{"compound": "CaTe (calcium monotelluride)", "space_group": "P63/mmc, #194", "method": "HSE06 hybrid DFT", "computed Eg (direct) [eV]": 2.84, "computed fundamental gap including spin–orbit effects [eV]": 2.12, "computed lowest direct bandgap including spin-orbit interaction [eV]": 2.53, "experiment": "CaTe (Fm-3m): optical gap = 4.1 eV"}
{"compound": "Sr2Ru2Ge2N", "space_group": "C2/m, #12", "method": "r2SCAN meta-GGA", "shortest Ru–N bond length [Å]": 1.86, "shortest Ru–Ge bond length [Å]": 2.46, "shortest Sr–N bond length [Å]": 2.80}
{"compound": "AuIr2Te4", "space_group": "Fd-3m, #227", "system": "197Au Mössbauer spectrum", "method": "r²SCAN+rVV10", "Au quadrupole splitting [mm/s]": 0.00}
{"compound": "Ag4Au4In", "space_group": "I4/mmm, #139", "method": "r2SCAN meta-GGA", "silver electric field gradient (Vzz) [×10²¹ V/m²]": -2.38, "ηQ(Ag)": 0.77, "indium electric field gradient (Vzz) [×10²¹ V/m²]": 3.45, "ηQ(In)": 0.00, "size of the In NMR quadrupolar coupling CQ [MHz]": 64.5, "frequency of the uppermost In NQR line [MHz]": 10.7}